DFT results

Sr4PbTeSe4 (I4/m) by PBEsol (remark: without LO-TO splitting) -> highest optical phonon frequency at Γ 151 cm-1
trigonal Tl2Ni3PtSe6 (No. 164) by r²SCAN -> main component Vzz of the EFG tensor at Se -10.3 ×10²¹ V/m², selenium electric field gradient (EFG) asymmetry parameter 0.55
Cs6TeSe5 (P31m) by mBJ -> directionally averaged hole effective mass (harmonic mean) 2.259 m_0, optical transition energy (median) 7.075 eV
tetragonal KTeF5 (No. 129) by r²SCAN -> magnetic moment 0.0 μB/atom
tetragonal TiPtCu (No. 129) by SG4 -> volume per atom 14 Å³/atom
monoclinic Ba2Ni3F10 (No. 12) by r2SCAN+U -> E above hull 0.0 meV per atom, theoretical density 5.31 g/cm³
Pca21 ZrO2(100) on top of F-43m BeS(110) by r2SCAN+rVV10 -> work per unit area to separate the interface into two free surfaces 0.687 J m-2, shortest interatomic distance across the interface 1.61 Å, interface dipole potential -0.617 eV
Cs2MgH4 (I4/mmm) by HSE06 -> theoretical direct band gap 4.250 eV
orthorhombic MoP (No. 63) by r²SCAN -> volume per atom 14 Å³/atom [measured: MoP (P-6m2): volume = 14.35 Å³/atom (diffraction)]
K2CrO3 (C2/c) by r2SCAN with spin–orbit coupling -> Cr orbital moment for magnetization along the b axis -0.030 μB
orthorhombic BaSr2SnO5 (No. 71) by r²SCAN -> 44 component of the elastic stiffness tensor in Voigt notation 52.0 GPa, 55 component of the elastic stiffness tensor in Voigt notation 61.2 GPa, 66 component of the elastic stiffness tensor in Voigt notation 25.8 GPa
tetragonal FeRh2Pb (No. 139) by GAM -> magnetic moment 1.0 μB/atom
cubic Ba2RuGaO6 (No. 225) by MACE-MPA-0 (machine-learned potential) (remark: not the ground state) -> volume per atom 13 Å³/atom
Ba2CrNbO6 (P63/mmc) by r2SCAN+U (remark: without LO-TO splitting) -> highest optical phonon frequency at Γ 805 cm-1
trigonal Bi4GeSe7 (No. 164) by HSE06 with spin–orbit coupling -> S_undoped(300 K) with DOS scattering -216 μV/K, S_undoped(600 K) with DOS scattering -170 μV/K, S_undoped(900 K) with DOS scattering -140 μV/K
rhombohedral PaSc3Tc3 (No. 160) by r²SCAN -> main component Vzz of the EFG tensor at Sc 4.04 ×10²¹ V/m², scandium electric field gradient (EFG) asymmetry parameter 0.21, size of the Sc NMR quadrupolar coupling CQ 21.5 MHz, highest-frequency Sc NQR line 4.58 MHz, main component Vzz of the EFG tensor at Tc 14.9 ×10²¹ V/m², technetium electric field gradient (EFG) asymmetry parameter 0.16
orthorhombic LaPtCu2Ga2 (No. 65) by r²SCAN -> spectral width of the indefinite-permittivity range 0.00 eV, mean imaginary part of the interband dielectric function from 800 to 2500 nm 31
CuInZrSeS2 (Cmcm) by r²SCAN (remark: has imaginary modes) -> lowest phonon frequency ω_min (imaginary shown as negative) -18 cm-1, largest phonon frequency in the Brillouin zone 317 cm-1, highest longitudinal-optic mode frequency at the Brillouin zone centre 317 cm-1
tetragonal Mg3Ag4In (No. 123) by r²SCAN -> average Bader charge of Mg 1.56 e, average Bader charge of Ag -1.18 e, average Bader charge of In 0.04 e
Ca2Au6Ge (Fm-3m) by r²SCAN -> plasma energy 6.36 eV, RMS Fermi velocity 10.1 ×10⁵ m/s, figure of merit ρ0λ 12.9 ×10⁻¹⁶ Ω m²
K2Cr2NpS6 (C2/m) by HSE06 -> theoretical minimum vertical gap between the valence and conduction bands 2.46 eV
triclinic BaV8O21 (No. 2) by r2SCAN+U -> theoretical density 3.67 g/cm³, ΔE vs. competing phases 8 meV per atom
tetragonal Ba2In2O5 (No. 123), valence-band holes by HSE06 with spin–orbit coupling -> maximum power factor per unit relaxation time (PF/τ) at 300 K 14 ×10¹⁰ W/(m K² s), maximum power factor per unit relaxation time (PF/τ) at 600 K 30 ×10¹⁰ W/(m K² s), maximum power factor per unit relaxation time (PF/τ) at 900 K 48 ×10¹⁰ W/(m K² s)
trigonal MgMn5Te6 (No. 156) by SevenNet-0 (machine-learned potential) -> C44 3.48 GPa, ν_VRH 0.427, longitudinal wave speed cL in a polycrystal 3.007 km/s, speed of sound (shear waves, polycrystal) 1.071 km/s, θD from the mean sound velocity 113.2 K
SrCu2O2 (I41/amd), La on Sr's site by r2SCAN with HSE06 band edges -> (+/−) transition level above the valence band 3.04 eV, (+/−) transition level below the conduction band 0.15 eV
orthorhombic LaCuGaAl2 (No. 44) by r²SCAN -> interband part of Im ε(ω) at a photon energy of 3 eV 18, interband part of Im ε(ω) at a photon energy of 5 eV 8.4
trigonal SrZn2As2 (No. 164) by r²SCAN -> position of the strongest infrared absorption band 185 cm-1, maximum IR mode intensity 853 km/mol, summed IR intensity ΣI_IR 1375 km/mol, largest ωLO among the polar modes 228 cm-1
olivine-type Ca2SiSe4, Co dopant on a Ca site, Wyck. 4a, frac. coords. 0 0 0 by r2SCAN+rVV10 with HSE06 band edges -> (+/0) donor level above the valence band 0.62 eV, (+/0) donor level below the conduction band 2.84 eV, (0/−) acceptor level above the valence band 2.38 eV, (0/−) acceptor level below the conduction band 1.07 eV
P4/mmm TiAl(101)/P3121 GaPO4(10-12), fit 2 by r2SCAN+rVV10 with HSE06 band edges (remark: this method failed a lab check: a barrier's change between two metals on one substrate) -> Schottky barrier height for electrons 2.29 eV, Schottky barrier height for holes 4.42 eV
YInF4 (C2/c) by PET-MAD-S 1.6 (machine-learned potential) -> lowest zone-centre optic mode frequency (negative when imaginary) 34.57 cm-1
rhombohedral Ca3Rh2(SeO3)6 (No. 167) by r²SCAN -> formation energy -1.5 eV atom⁻¹
Yb4SiSe3 (Pmmm) by r²SCAN (remark: doubtful) -> energy relative to the I4/mmm ordering -4.317 meV per atom